[r2SCAN] Hf2Co3Cu4 [Fmmm]: minimum Co–Co interatomic distance = 2.33 Å, minimum Cu–Cu interatomic distance = 2.38 Å, minimum Hf–Cu interatomic distance = 2.75 Å
[r2SCAN+rVV10 shifted to the HSE06 gap] Rb4PtP2 [R-3m]: calculated onset energy in excess of the band gap Eg = 0.08 eV, direct absorption edge (α = 10 μm⁻¹) = 1.41 eV, η_max of an ideal 0.5 μm thick solar cell (direct transitions only) = 25.8 %
[r2SCAN+rVV10] SrCuCrTe3 [Cmcm]: second-order elastic constant C44 = 15.8 GPa, second-order elastic constant C55 = 19.6 GPa, second-order elastic constant C66 = 39.6 GPa
[HISS] body-centered cubic V: density of electronic states g(E) within roughly 0.4 eV on either side of the Fermi level = 1.230 states/eV per atom
[r2SCAN] Mg3ZnGa2 [Ibam]: absolute value of the nuclear quadrupole coupling constant of gallium = 19.5 MHz, frequency of the uppermost Ga NQR line = 9.79 MHz
[TM] CaFeMnP2 [I-4m2]: formation enthalpy = -0.79 eV per atom
[HSE06] fergusonite YNbO4 [C2/c], Nb on the Y site: (1+/2+) charge transition level above the VBM = 3.03 eV, (1+/2+) charge transition level below the CBM = 2.21 eV, (0/1+) charge transition level above the VBM = 4.09 eV, (0/1+) charge transition level below the CBM = 1.15 eV, (1-/0) charge transition level above the VBM = 4.49 eV, (1-/0) charge transition level below the CBM = 0.75 eV
[r2SCAN] Sc3MgRh2 [P4/mmm], (100) surface, ending in half a plane of Sc over MgRh2: γ_surf = 1.51 J m-2
[r2SCAN0] RbCaF3 [Pm-3m]: elastic tensor component C33 = 125 GPa, elastic tensor component C44 = 21.3 GPa, elastic tensor component C66 = 21.3 GPa
[r2SCAN] KLi6RhO6 [R-3m]: average rhodium spin moment with its induced spin polarisation included = 1.99 μ_B
[r2SCAN] MnCr2Se2S2 [F-43m], calculated at 600 K: frequency ω at which the normalized cumulative κL of 100 nm grains reaches 50% = 59 1/cm, frequency ω at which the normalized cumulative κL of 100 nm grains reaches 90% = 129 1/cm
[r2SCAN+rVV10] PbMgSnBr6 [P4_2nm]: mean atomic volume = 33.1 Å³ per atom
[r2SCAN+rVV10] C14H12Co3N2O12 [P-1]: me* (5° from [111]) = 2.7 m_e, me* (6° from [11−1]) = 3.4 m_e, me* (10° from [1−10]) = 31 m_e
[r2SCAN] BaAg2GaSe4 [I-42m]: density of electronic states g(E) within roughly 0.2 eV on either side of the Fermi level = 0.379 states/eV per atom
[r2SCAN] Ba2SrBiO5 [Cmc2_1]: second-order elastic constant C44 = 36.2 GPa, second-order elastic constant C55 = 25.0 GPa, second-order elastic constant C66 = 38.9 GPa
[HSE12s] Ti2HfBi [P4/mmm] (remark: without LO-TO splitting): highest phonon wavenumber at q = 0 (without LO–TO splitting) = 230 1/cm
[r2SCAN+rVV10] NiTiTe2 [Cmce]: Ni 3d PDOS at EF (states/eV/Ni atom) = 0.20, Ti 3d PDOS at EF (states/eV/Ti atom) = 0.48, Te 5s PDOS at EF (states/eV/Te atom) = 0.006, Te 5p PDOS at EF (states/eV/Te atom) = 0.15
[HSE06] SrMoF6 [P312]: maximum magnitude of the atomic-sphere moment μ(Mo) = 1.12 μ_B
[r2SCAN+rVV10] FrPdPo [C2/m]: density of states at the Fermi energy = 0.35 per eV per atom
[r2SCAN] RbCu2F4 [I41/a]: Cu local moment = 0.41 μ_B, F local moment = 0.05 μ_B
[r2SCAN] Y2CuGaGe2 [Pmm2]: second-order elastic constant C44 = 68.8 GPa, second-order elastic constant C55 = 60.0 GPa, second-order elastic constant C66 = 60.2 GPa
[r2SCAN] Hf3ZrCo4 [R-3m]: Zr local moment = -0.20 μ_B
[MACE-MPA-0 (machine-learned potential)] Pd5Pt [P-62m]: formation enthalpy = 0.01 eV per atom
[HSE06] TaVWRu [P4mm]: lowest zone-center optical phonon frequency (negative if imaginary) = 129.6 1/cm
[r2SCAN] Ca3Mg [Cmcm]: unscreened plasma frequency = 2.40 eV, rms Fermi velocity ⟨v_F²⟩^(1/2) = 3.19 ×10⁵ m/s, ρ0 × λ = 30.1 ×10⁻¹⁶ Ω m², lowest plasma frequency ωp = 2.01 eV, highest plasma frequency ωp in any direction = 2.75 eV, ρλ product along the best axis = 23.1 ×10⁻¹⁶ Ω m²
[r2SCAN] Y8CO4N3 [R-3m] (remark: metallic, and in good metals electrons carry most of the heat): bulk/shear modulus ratio = 1.43, longitudinal sound velocity vL = 7.16 km s⁻¹, shear sound velocity = 4.31 km s⁻¹, Debye velocity = 4.76 km s⁻¹, Debye temperature θD = 582 K, minimum lattice thermal conductivity = 1.5 W/mK
[r2SCAN+rVV10] Tl5GaCl6 [C2/m]: electric field gradient Vzz at Ga = 0.86 ×10²¹ V/m², EFG asymmetry (Ga) = 0.05, absolute value of the nuclear quadrupole coupling constant of gallium = 3.56 MHz, frequency of the uppermost Ga NQR line = 1.78 MHz
[r2SCAN+D3(BJ)] C7H7NO2Se4 [P2_1/c]: ρ_calc = 2.817 g/cm³, ⟨dNN⟩ = 1.285 Å, cell parameter a = 6.391 Å, lattice constant b = 4.038 Å, lattice parameter c = 41.38 Å, conventional unit cell angle β = 90.33 °
[r2SCAN+U] KIn2PuI6 [R3]: Pu local moment = 4.93 μ_B
[r2SCAN with HSE06 band edges] Ca2Hf7O16 [R-3], Ca interstitial, at the chemical potential limit most favorable to the defect: defect formation energy at mid-gap = 1.97 eV
[r2SCAN+U] Cu2V2O7 [C2/c]: mean atomic volume = 12.0 Å³ per atom; vs experiment: volume 13.30 Å³/atom (diffraction)
[r2SCAN] K3In(IO3)6 [P-1]: ∂Eg/∂p = -23.4 meV/GPa, calculated ∂Eg/∂(ln V) = 0.69 eV, calculated logarithmic volume derivative of the minimum direct bandgap = 0.52 eV, modulus of hydrostatic compression = 29.6 GPa